{"compound": "CaHfF6", "space_group": "Fm-3m", "method": "DFT-r2SCAN", "E_f [eV/atom]": -4.16}
{"compound": "CeRuRh", "space_group": "Imma", "method": "PBEsol with the coupling to phonons", "electronic heat capacity coefficient γel [mJ/(mol K²)]": 15.20}
{"compound": "B1 Si2 Ti6", "space_group": "P-62m", "method": "DFT-PBE", "cell parameter a [Å]": 6.788, "lattice constant c [Å]": 3.315, "calculated density [g/cm^3]": 4.446, "avg. NN distance rNN [Å]": 2.503, "average distance between Ti and its 2 nearest neighbours [Å]": 2.487, "experimental value": "a = 6.801, c = 3.338 Å (diffraction)"}
{"compound": "MoSTe", "system": "P substituting for S in a sheet, 14.3% P", "method": "DFT-HSE06", "remark": "doubtful", "electron affinity (EA) [eV]": 4.09}
{"compound": "LiHgCd2", "space_group": "Cmcm", "method": "PET-OMAD, Reuss's bound at 300 K (on a structure that the potential relaxed and DFT didn't)", "MLIP-predicted bulk modulus (Reuss average) at 300 K [GPa]": 31}
{"compound": "titanium disulfide (TiS2)", "space_group": "I41/amd", "method": "DFT (LDA)", "remark": "doubtful", "density of states within about 0.2 eV of the Fermi energy [states/eV per atom]": 0.194}
{"compound": "MgZn12", "space_group": "C2/m", "method": "DFT-r2SCAN", "calculated bandgap [eV]": 0.00}
{"compound": "RaBaCu4As4", "space_group": "P4mm", "method": "DFT-r2SCAN", "calculated density [g/cm^3]": 7.45, "energy above the convex hull of competing phases [meV per atom]": 32, "crystal binding energy relative to isolated atoms [eV/atom]": 3.61, "DOS at the Fermi level [per eV per atom]": 0.36}